crystal, symmetry, system, functional, remark, result, experiment
zirconium niobium nitride (ZrNbN2), #57, -, r2SCAN meta-GGA, -, hyperbolic bandwidth 0.56 eV; avg. Im ε_inter for λ from 800 to 2500 nm 15, -
intermetallic Y2Ag5Zn12, #166, -, r2SCAN meta-GGA, -, mean Bader basin volume V_Bader of Y 16.8 Å³; mean Bader basin volume V_Bader of Ag 18.3 Å³; mean Bader basin volume V_Bader of Zn 15.9 Å³, -
PbGe4Si, #156, -, r2SCAN meta-GGA, -, atomic volume 25.1 A^3/atom, -
Mg2HgF6, P42/mnm, (101) surface, r2SCAN meta-GGA, -, surface energy 0.64 J m⁻², -
intermetallic Mg2CoZn2Cd, #12, -, GGA-PBEsol, -, lowest zone-centre optic mode frequency (negative when imaginary) 57.90 cm⁻¹, -
iodine pentachloride, #6, -, r²SCAN+rVV10, -, I-5p N(EF) per eV per I atom 0.70; Cl-3p N(EF) per eV per Cl atom 0.20, -
gadolinium orthoaluminate perovskite, -, -, r²SCAN+D4, -, compression modulus 207 GPa, "bulk modulus 191 GPa (orthorhombic perovskite, single crystal, single-crystal XRD)"
Pb2ZrTiO6(110) [perovskite (100)]/GaAs(100) stack, -, -, r²SCAN+rVV10 with HSE06 band edges, -, hole barrier from Pb2ZrTiO6 into GaAs -1.86 eV, -
thallium indium phosphide (TlIn5P6), #157, "bands: hse06, direction: fastest, kelvin: 300, field: 100, length: 50", ensemble Monte Carlo (on r²SCAN's valleys corrected by HSE06), -, peak electron drift velocity 2.56 10⁷ cm/s; applied field needed to bring electrons to 90% of their highest drift velocity 7.3 kV/cm; threshold field Eth for peak electron velocity 10 kV/cm; relative decrease in electron velocity between the peak-velocity field and twice that field 36 %; electron vd (100 kV/cm) 0.71 10⁷ cm/s; average carrier energy for electrons under a 100 kV/cm applied field 0.778 eV, -
Na2CuAsO4, #1, -, MACE-MPA-0 (machine-learned potential), doubtful, compression modulus 64 GPa, -
sodium iridium silver hydride (Na2IrAgH6), #164, -, r²SCAN shifted to the HSE06 gap, -, "ordinary refractive index at 589 nm 1.89; n (E ∥ c, λ = 589 nm) 2.13", -
amorphous HfO2 with a MoPd metal gate, -, -, r2SCAN meta-GGA, a learned potential made the glass; this method failed a lab check: effective work function on HfO₂, effective work function 4.317 eV, -
scandium niobium boride (ScNbB4), #191, -, r2SCAN meta-GGA, -, compression modulus 244 GPa, -
lithium zirconium selenide (LiZrSe2), #164, uniaxial strain ∥ [0001]: +1.5%, HSE06 hybrid DFT, -, lowest zone-centre optic mode frequency (negative when imaginary) 143.8 cm⁻¹, -
C12H14N2NiO4, C2/c, "(10-1) surface, ending in half a plane of H over 0.5 H (out of C2H), half a plane of H, half a plane of N, half a plane of C, half a plane of CH, half a plane of H, half a plane of H, H, H, half a plane of CH, half a plane of C, half a plane of N, half a plane of H, C2H0.5 (out of C2H), O, half a plane of H and O", r²SCAN+rVV10, -, height of occupied surface states above the valence-band maximum (VBM) 0.39 eV; energy separation of unfilled surface states below the conduction-band bottom 0.49 eV; average surface stress (fxx + fyy)/2 (positive in tension) -0.1 N/m, -
zirconium titanium silicide (ZrTiSi), #28, (2+2) SL, HSE06 hybrid DFT, -, atomic volume 17.6 A^3/atom, -